ZnPdCe (Pnma) by r²SCAN => calculated energy gap 0.0 eV
LaAgC2O6 (C2/c) by r²SCAN (remark: elastically unstable) => 44 component of the elastic stiffness tensor in Voigt notation -1.5 GPa, 55 component of the elastic stiffness tensor in Voigt notation 30.6 GPa, 66 component of the elastic stiffness tensor in Voigt notation 48.5 GPa, 15 component of the elastic stiffness tensor in Voigt notation 8.1 GPa, 25 component of the elastic stiffness tensor in Voigt notation 2.2 GPa, 35 component of the elastic stiffness tensor in Voigt notation 33.0 GPa
C17H17FO2 (P-1) by r²SCAN+rVV10 shifted to the HSE06 gap => refractive index at 589 nm at 29° to the c axis 1.60, principal refractive index at 589 nm (29° from a) 1.80, n(589 nm) at 4° from the b axis 1.90
BeZn4S5 (I-4m2), point defect V_S, 2c site (0, 0.5, 0.25) by r²SCAN with HSE06 band edges => zero-phonon transition energy for electron capture by the q = +2 defect 1.89 eV, relaxation energy for electron capture in charge state +2 0.92 eV, ⟨ħω⟩ (e⁻ capture, initial q = +2) 16 meV, lower-bound estimate of the Huang–Rhys parameter S for electron trapping in charge state +2 56.9, classical electron capture barrier ΔE_b (initial charge +2) 0.25 eV, PL peak position for radiative electron capture by the +2 charge state 0.97 eV
WCr, (001) film, about 12 Å thick by LDA => WF 4.6 eV
Sm2PrTl3Se6 (C2/m) by HSE06 (remark: 4f levels left out) => calculated energy gap 1.6 eV
A15 Mo3Si (Pm-3n) by optB88-vdW => elastic constant C33 456 GPa, elastic constant C44 103 GPa, elastic constant C66 103 GPa [lab value: C44 = 130 GPa (single crystal, nanoindentation)]
TlSbO2 (C2/c), 300 K by r²SCAN+rVV10 => phonon thermal conductivity (κ_ph) 2.2 W/(m K), lattice thermal conductivity without isotope scattering 2.2 W/(m K), lattice contribution to the thermal conductivity with 100 nm grains 1.7 W/(m K), lattice contribution to the thermal diffusivity 1.2 mm²/s, volumetric specific heat at constant volume 1.77 MJ/(m³ K), heat-capacity-weighted anharmonic linewidth (% of frequency) 3.4
Ba5Se4S (Immm), point defect N_S by r²SCAN+rVV10 with HSE06 band edges => zero-phonon line energy E_ZPL for capture of a hole by the defect with charge -1 1.76 eV, Franck–Condon relaxation energy on hole trapping by the -1 charge state 0.63 eV, avg. phonon energy (h⁺ capture at q = -1) 15 meV, Huang–Rhys factor S (lower bound, hole capture, q = -1) 42.0, classical activation energy for non-radiative capture of a hole by the defect with charge -1 0.51 eV, vertical emission energy for radiative hole capture by the -1 state 1.14 eV
ScSrAsO (Pmc2_1) by r²SCAN => E_hull 126 meV per atom, cohesion energy 5.21 eV atom⁻¹, mass per unit volume 3.74 g/cc
thortveitite-type Sc2Ge2O7, under 3 GPa by r²SCAN50 => calculated energy gap 9.9 eV
Mn2Ti3SbP6O24 (R3) by r²SCAN+U => total spin moment M_spin with spin–orbit coupling (SOC) 1.00 μB per formula unit
TiGe2 (P6222), neutral Ge vacancy, Ge-rich by r²SCAN => formation energy before relaxation 2.02 eV, total magnetic moment change ΔM 0.0 Bohr magnetons
TiNb3 (Fm-3m) by r²SCAN => density of states at the Fermi energy 1.44 per eV per atom
crystalline Pt3Ta on top of a-ZrO2 by r²SCAN with HSE06 band edges (remark: a learned potential made the glass; doubtful) => p-SBH 3.322 eV
Np2ClF5 (Immm) by r²SCAN => formation energy from the elements -3.9 eV atom⁻¹
Ir2ScHf (Pm-3m) by MACE-MPA-0 (machine-learned potential) => bulk modulus B 166 GPa
β-Si3N4 (P6_3/m), C_Si–C_N complex by HSE06 => spin magnetic moment in the +3 charge state 0 Bohr magnetons, spin magnetic moment in the +2 charge state 1 Bohr magnetons, spin magnetic moment in the +1 charge state 0 Bohr magnetons, spin magnetic moment in the 0 charge state 1 Bohr magnetons, spin magnetic moment in the -1 charge state 0 Bohr magnetons, spin magnetic moment in the -3 charge state 0 Bohr magnetons
Te (P3_121), ε_[0001] = -0.5%, uniaxial by GW (G₀W₀@r²SCAN) => calculated energy gap 1.1 eV [lab value: unstrained Te (P3221): band gap = 0.33 eV]
CoIrMo2 (I4/mmm) by RPA@r²SCAN => formation energy from the elements -0.1 eV atom⁻¹
AlSr5 (P4/mmm) by r²SCAN => 11 component of the elastic stiffness tensor in Voigt notation 36.3 GPa, 12 component of the elastic stiffness tensor in Voigt notation 0.5 GPa, 13 component of the elastic stiffness tensor in Voigt notation 8.8 GPa, 33 component of the elastic stiffness tensor in Voigt notation 33.3 GPa, 44 component of the elastic stiffness tensor in Voigt notation 13.1 GPa, 66 component of the elastic stiffness tensor in Voigt notation 7.4 GPa
Cu2TiIn (P63/mmc) by r²SCAN => wavelength at the reflectance minimum 400 nm, reflectance R(λ_dip) 44 %
Sn2BeMgP4 (I-4), point defect V_P by r²SCAN with HSE06 band edges => (+1/0) defect level above the top of the valence band 0.55 eV, (+1/0) defect level below the bottom of the conduction band 1.33 eV, (0/−1) defect level above the top of the valence band 0.96 eV, (0/−1) defect level below the bottom of the conduction band 0.91 eV
hexagonal La (0001) on Zr9S2 (001) by r²SCAN+rVV10 => separation work 2.42 J/m², minimum interfacial distance 2.94 Å, contact potential difference Φ(La) − Φ(Zr9S2) -0.31 eV
Ag2SbBr5 (Cm) by r²SCAN+rVV10 => E_hull 89 meV per atom, cohesion energy 2.53 eV atom⁻¹, mass per unit volume 4.88 g/cc, heat of formation with spin-orbit effects included -0.454 eV atom⁻¹
Cu3Mn(211) slab (Pm-3m) by r²SCAN => surface energy γ 1.6 J/m²
SrV6O11 (Cc) by r²SCAN+U => net spin moment 0.3 μB/atom
orthorhombic SnMgN2, point defect Sn_N, 4a site at x = 0.09, y = 0.13, z = 0.38, in equilibrium with the competing phases the host would decompose into by r²SCAN with HSE06 band edges (remark: further charges may be stable) => formation energy in the +1 charge state with the Fermi level at the valence band maximum 3.55 eV, formation energy in the -1 charge state with the Fermi level at the valence band maximum 7.92 eV
C8H8BrNO2 (P2_1), under 2 GPa by r²SCAN+D3(BJ) (remark: without LO-TO splitting) => highest Γ-point phonon frequency 3621 cm⁻¹
Ba3As4 (Fdd2) by r²SCAN+rVV10 and r²SCAN => largest longitudinal component of the piezoelectric stress tensor in any direction 0.13 C m⁻², longitudinal d_max 2.5 pC/N, largest shear component of the piezoelectric strain tensor 4.6 pC/N, unsigned hydrostatic piezo coefficient d_h 2.2 pC/N, maximum longitudinal piezoelectric voltage coefficient g_33* 17.9 mV m/N, highest thickness coupling coefficient k_t² 0.2 %
La2Na2SSe3 (P3m1) by HSE06 => average electron effective mass 0.58 m_e
CaEuO2H2Cl2 (P3m1) by r²SCAN shifted to the HSE06 gap => direct optical absorption onset E_onset at 1 μm⁻¹ 3.32 eV, calculated absorption threshold measured from the band-gap energy 0.64 eV, direct optical absorption onset E_onset at 10 μm⁻¹ 3.46 eV, α_direct at λ = 589 nm 0.00 per μm, photovoltaic efficiency limit of a 0.5 μm film from direct optical transitions 2.1 %